Within DFT (PBEsol), Ir1 Ru1 Ti1 W1 (P4mm, #99) is found to have an elastic stiffness c13 of 221.9 GPa, an elastic stiffness c33 of 303.9 GPa, an elastic stiffness c44 of 93.00 GPa, a direction-averaged Drude plasma frequency of 4.416 eV, a bare in-plane plasma frequency ω_p,ab of 5.020 eV and an intraband plasma frequency ω_p (E ∥ c) of 2.849 eV.

Experimentally, SnO2 (P42/mnm) has a C13 of 156 GPa (single crystal, ultrasonic pulse superposition), a C33 of 449.6 GPa (cassiterite (rutile structure), 298 K), a C44 of 103.7 GPa (single crystal) and a Poisson's ratio of 0.291 (polycrystal, 293 K). rutile SnO2 (P42/mnm) was studied in DFT (PBEsol), where its elastic stiffness c13 equals 142.4 GPa, its elastic stiffness c33 equals 401.6 GPa, its elastic stiffness c44 equals 88.79 GPa and its Poisson's ratio (Voigt–Reuss–Hill average) equals 0.302.

When Na (Im-3m) is measured, the longitudinal speed of sound is 3.305 km/s and the transverse speed of sound is 1620 m/s (at 12 MHz). When Na (bcc, Im-3m) is measured, the Poisson's ratio is 0.342. Within DFT-LDA, Na (P63/mmc, #194) is found to have an elastic stiffness c13 of 4.16 GPa, an elastic stiffness c33 of 17.94 GPa, an elastic stiffness c44 of 2.58 GPa, a Poisson's ratio (Voigt–Reuss–Hill average) of 0.337, a longitudinal wave speed c_L in a polycrystal of 3.438 km/s and a polycrystalline transverse sound velocity of 1.706 km/s.

Within DFT (PBE), In2 N3 Sc1 (P-3m1, #164) is found to have an elastic stiffness c13 of 85.64 GPa, an elastic stiffness c33 of 333.8 GPa, an elastic stiffness c44 of 81.86 GPa, a Poisson's ratio (Voigt–Reuss–Hill average) of 0.257, a longitudinal wave speed c_L in a polycrystal of 6.602 km/s and a polycrystalline transverse sound velocity of 3.773 km/s.